{"compound": "As2 Ti1 V1", "space_group": "P-3m1", "method": "DFT (PBEsol)", "enthalpy of formation [eV/atom]": -0.70}
{"compound": "beta-SrSi2", "space_group": "I41/amd", "method": "DFT (PBE)", "average DOS within approximately ±0.2 eV of the Fermi level [states/eV per atom]": 0.310}
{"compound": "Cd1 F6 K2 Zn1", "space_group": "Fm-3m", "method": "HSE06 hybrid DFT", "theoretical band gap [eV]": 5.60}
{"compound": "Al1 Cu2", "space_group": "I4/mmm", "method": "DFT (PBEsol)", "average DOS within approximately ±0.2 eV of the Fermi level [states/eV per atom]": 0.235, "average vF [10⁵ m/s]": 10.45, "Voigt–Reuss–Hill shear modulus [GPa]": 44.75, "polycrystalline Young's modulus (Hill) [GPa]": 121.7, "polycrystalline Poisson's ratio ν (Hill average)": 0.360}
{"compound": "wurtzite Si0.5Ge0.5", "space_group": "P63mc", "system": "-2.4% biaxial (0001) strain at constant perpendicular cell length", "method": "r2SCAN meta-GGA", "me* [mₑ]": 0.26}
{"compound": "As1 Br3 Mg6 P2", "space_group": "R32", "method": "DFT (PBE)", "average volume per atom [Å³ per atom]": 25.5}
{"compound": "orthorhombic-II ZrO2", "observed": "ZrO2 (P21/c): volume = 11.74 Å³/atom (diffraction)", "method": "r2SCAN meta-GGA", "average volume per atom [Å³ per atom]": 10.1}
{"compound": "In5 Np3 Ru4", "space_group": "P4/mmm", "method": "DFT (PBE)", "enthalpy of formation [eV/atom]": 0.00}